Simulation summary

## B2 GaCo
MACE-MPA-0 (machine-learned potential) results
polycrystalline shear modulus in the Voigt-Reuss-Hill approximation: 76.39 GPa
Young's modulus (Voigt–Reuss–Hill average): 200.5 GPa
C11: 241.3 GPa
C12: 146.1 GPa
C44: 104.9 GPa
ν (Hill average): 0.312

## Sr2CaNBi (space group P4/mmm)
PET-OMAD-S (machine-learned potential) results
polycrystalline shear modulus in the Voigt-Reuss-Hill approximation: 39.71 GPa
Young's modulus (Voigt–Reuss–Hill average): 93.00 GPa
highest phonon frequency at q = 0 for the cell used in the calculation: 393.6 cm-1
ν (Hill average): 0.171
longitudinal sound velocity v_l (polycrystalline): 4.231 km s⁻¹
shear sound speed (polycrystalline): 2.665 km s⁻¹

## rhombohedral tungsten ditelluride (space group R3m, no. 160)
rev-vdW-DF2 results
polycrystalline shear modulus in the Voigt-Reuss-Hill approximation: 28.90 GPa
Young's modulus (Voigt–Reuss–Hill average): 69.71 GPa
C11: 130.9 GPa
C12: 27.13 GPa
C13: 14.74 GPa
lab value: WTe2 (Pmn21): Young's modulus = 149.1 GPa (monolayer)

## rhombohedral Al3InAs4 (space group R3m, no. 160)
PET-OMAD-S (machine-learned potential) results
polycrystalline shear modulus in the Voigt-Reuss-Hill approximation: 31.70 GPa
Young's modulus (Voigt–Reuss–Hill average): 81.52 GPa
C11: 111.6 GPa
C12: 42.49 GPa
C13: 34.85 GPa
C33: 123.2 GPa

## cubic SrBa3O4 (space group Pm-3m, no. 221)
DFT (PBEsol) results
polycrystalline shear modulus in the Voigt-Reuss-Hill approximation: 41.30 GPa
Young's modulus (Voigt–Reuss–Hill average): 105.9 GPa
highest phonon frequency at q = 0 for the cell used in the calculation: 218.3 cm-1
ν (Hill average): 0.282
longitudinal sound velocity v_l (polycrystalline): 4.799 km s⁻¹
shear sound speed (polycrystalline): 2.646 km s⁻¹

## antifluorite sodium selenide (space group Fm-3m, no. 225), -2% biaxial strain in the (110) plane
DFT (PBEsol) results
polycrystalline shear modulus in the Voigt-Reuss-Hill approximation: 15.59 GPa
Young's modulus (Voigt–Reuss–Hill average): 39.47 GPa
ΔE vs. the undeformed cell: 3.437 meV per atom
average in-plane stress (σ_xx + σ_yy)/2 (tensile > 0): -1.076 GPa
ν (Hill average): 0.266

## L12 Pt3Pd
PET-OMAD-S (machine-learned potential) results
polycrystalline shear modulus in the Voigt-Reuss-Hill approximation: 54.94 GPa
Young's modulus (Voigt–Reuss–Hill average): 153.8 GPa
highest phonon frequency at q = 0 for the cell used in the calculation: 212.2 cm-1
alloy formation energy referenced to the Fm-3m phases of palladium and platinum: -35.46 meV per atom
ν (Hill average): 0.399
longitudinal sound velocity v_l (polycrystalline): 4.114 km s⁻¹

## tetragonal AlCuNi (space group I4mm, no. 107)
MACE-MPA-0 (machine-learned potential) results
polycrystalline shear modulus in the Voigt-Reuss-Hill approximation: 37.60 GPa
Young's modulus (Voigt–Reuss–Hill average): 103.8 GPa
C11: 149.1 GPa
C12: 147.1 GPa
C13: 128.9 GPa
C33: 203.2 GPa

## lithium fluoride
DFT (PBEsol) results
polycrystalline shear modulus in the Voigt-Reuss-Hill approximation: 53.79 GPa
Young's modulus (Voigt–Reuss–Hill average): 130.1 GPa
C11: 132.9 GPa
C12: 45.44 GPa
C44: 61.76 GPa
lab value: shear modulus = 45 GPa, Young's modulus = 112 GPa, C11 = 113.97 GPa (NaCl type, single crystal, 298 K, adiabatic), C12 = 47.6 GPa (295 K), C44 = 63.1 GPa (280 K)

## bcc thallium
PET-OMAD-S (machine-learned potential) results
polycrystalline shear modulus in the Voigt-Reuss-Hill approximation: 5.66 GPa
Young's modulus (Voigt–Reuss–Hill average): 16.08 GPa
C11: 35.66 GPa
C12: 33.12 GPa
C44: 13.38 GPa
ν (Hill average): 0.421
lab value: C11 = 43 GPa (at 523 K, by inelastic neutron scattering), C12 = 39 GPa (at 523 K, by inelastic neutron scattering), C44 = 12 GPa (at 523 K, by inelastic neutron scattering); Tl (hcp, P63/mmc): shear modulus = 2.75 GPa; Tl (hexagonal, P63/mmc): Young's modulus = 8.1 GPa; Tl (α-Tl, hcp, P63/mmc): Poisson's ratio = 0.45

## trigonal Ga3InSb4 (space group P3m1, no. 156)
PET-MAD-S 1.6 (machine-learned potential) results
polycrystalline shear modulus in the Voigt-Reuss-Hill approximation: 27.06 GPa
Young's modulus (Voigt–Reuss–Hill average): 68.00 GPa
C11: 86.01 GPa
C12: 29.58 GPa
C13: 21.74 GPa
C33: 101.0 GPa

## tetragonal AlCuTi2 (space group I4/mmm, no. 139)
PET-OMat-S (machine-learned potential) results
polycrystalline shear modulus in the Voigt-Reuss-Hill approximation: 38.14 GPa
Young's modulus (Voigt–Reuss–Hill average): 103.5 GPa
C11: 149.4 GPa
C12: 95.90 GPa
C13: 109.0 GPa
C33: 156.9 GPa

## cubic lithium antimonide (space group Fm-3m, no. 225), -2.25% uniaxial strain along [111]
DFT (PBEsol) results
polycrystalline shear modulus in the Voigt-Reuss-Hill approximation: 29.35 GPa
Young's modulus (Voigt–Reuss–Hill average): 69.50 GPa
ΔE vs. the undeformed cell: 2.784 meV per atom
uniaxial tensile stress (negative in compression): -2.422 GPa
ν (Hill average): 0.184

## rhombohedral HgCdTe2 (space group R3m, no. 160)
PET-OMAD-S (machine-learned potential) results
polycrystalline shear modulus in the Voigt-Reuss-Hill approximation: 10.50 GPa
Young's modulus (Voigt–Reuss–Hill average): 28.89 GPa
C11: 57.62 GPa
C12: 31.96 GPa
C13: 27.38 GPa
C33: 60.81 GPa

## cubic AlAu2Hf (space group Fm-3m, no. 225)
PET-OMAD-S (machine-learned potential) results
polycrystalline shear modulus in the Voigt-Reuss-Hill approximation: 20.59 GPa
Young's modulus (Voigt–Reuss–Hill average): 58.97 GPa
C11: 158.7 GPa
C12: 138.7 GPa
C44: 33.23 GPa
ν (Hill average): 0.432

## zinc-blende ZnSe (space group F-43m), +1% uniaxial strain along [111]
DFT (PBEsol) results
polycrystalline shear modulus in the Voigt-Reuss-Hill approximation: 28.70 GPa
Young's modulus (Voigt–Reuss–Hill average): 74.96 GPa
ΔE vs. the undeformed cell: 0.496 meV per atom
ν (Hill average): 0.306
longitudinal sound velocity v_l (polycrystalline): 4.382 km s⁻¹
lab value: unstrained ZnSe (F-43m): shear modulus = 29.1 GPa, Young's modulus = 70.3 GPa (polycrystal, CVD material), longitudinal speed of sound = 4.37 km/s; unstrained ZnSe (zinc blende, F-43m): Poisson's ratio = 0.28

## YScP2O8 (space group I-4m2)
PET-OMAD-S (machine-learned potential) results
polycrystalline shear modulus in the Voigt-Reuss-Hill approximation: 70.66 GPa
Young's modulus (Voigt–Reuss–Hill average): 182.7 GPa
highest phonon frequency at q = 0 for the cell used in the calculation: 1072 cm-1
mixing energy relative to YPO4 and ScPO4 in the I41/amd structure: 18.00 meV per atom
ν (Hill average): 0.292
longitudinal sound velocity v_l (polycrystalline): 7.762 km s⁻¹

## cubic cesium iodide (space group Fm-3m, no. 225)
DFT (PBEsol) results
polycrystalline shear modulus in the Voigt-Reuss-Hill approximation: 4.43 GPa
Young's modulus (Voigt–Reuss–Hill average): 11.57 GPa
C11: 24.92 GPa
C12: 2.56 GPa
C44: 2.10 GPa
lab value: CsI (cubic, Pm-3m): shear modulus = 7.1 GPa (polycrystal, 293 K), Young's modulus = 18 GPa (293 K, polycrystal average from single-crystal data)

## cubic InB3N4 (space group P-43m, no. 215)
PET-OMAD-S (machine-learned potential) results
polycrystalline shear modulus in the Voigt-Reuss-Hill approximation: 156.6 GPa
Young's modulus (Voigt–Reuss–Hill average): 393.5 GPa
highest phonon frequency at q = 0 for the cell used in the calculation: 991.9 cm-1
mixing energy relative to BN and InN in the F-43m structure: 700.6 meV per atom
ν (Hill average): 0.257
Vickers hardness predicted by an empirical model: 23.64 GPa

## cubic Zn3BeSe4 (space group P-43m, no. 215)
PET-OMAD-S (machine-learned potential) results
polycrystalline shear modulus in the Voigt-Reuss-Hill approximation: 33.55 GPa
Young's modulus (Voigt–Reuss–Hill average): 85.85 GPa
highest phonon frequency at q = 0 for the cell used in the calculation: 462.6 cm-1
mixing energy relative to ZnSe and BeSe in the F-43m structure: 13.88 meV per atom
ν (Hill average): 0.280
longitudinal sound velocity v_l (polycrystalline): 4.602 km s⁻¹

## tetragonal iridium oxide (space group P42/mnm, no. 136), at 9 GPa
PET-OMAD-S (machine-learned potential) results
polycrystalline shear modulus in the Voigt-Reuss-Hill approximation: 91.40 GPa
Young's modulus (Voigt–Reuss–Hill average): 250.7 GPa
C11: 351.1 GPa
C12: 326.2 GPa
C13: 235.0 GPa
C33: 689.0 GPa

## hexagonal tantalum diboride
DFT (PBEsol) results
polycrystalline shear modulus in the Voigt-Reuss-Hill approximation: 216.7 GPa
Young's modulus (Voigt–Reuss–Hill average): 530.2 GPa
C11: 633.4 GPa
C12: 142.9 GPa
C13: 213.0 GPa
C33: 479.0 GPa
lab value: shear modulus = 228 GPa (powder), Young's modulus = 550 GPa

## Ag2BC2 (space group I4/mmm)
MACE-MPA-0 (machine-learned potential) results
remark: doubtful: it relaxed to a cell whose proportions differ from the given one's by over 8%
polycrystalline shear modulus in the Voigt-Reuss-Hill approximation: 23.73 GPa
Young's modulus (Voigt–Reuss–Hill average): 67.45 GPa
C11: 171.6 GPa
C12: 147.4 GPa
C13: 103.3 GPa
C33: 229.3 GPa

## trigonal Sn2Ge3Si3 (space group P3m1, no. 156)
DFT (PBEsol) results
polycrystalline shear modulus in the Voigt-Reuss-Hill approximation: 37.73 GPa
Young's modulus (Voigt–Reuss–Hill average): 94.91 GPa
C11: 115.6 GPa
C12: 45.32 GPa
C13: 30.35 GPa
C33: 144.9 GPa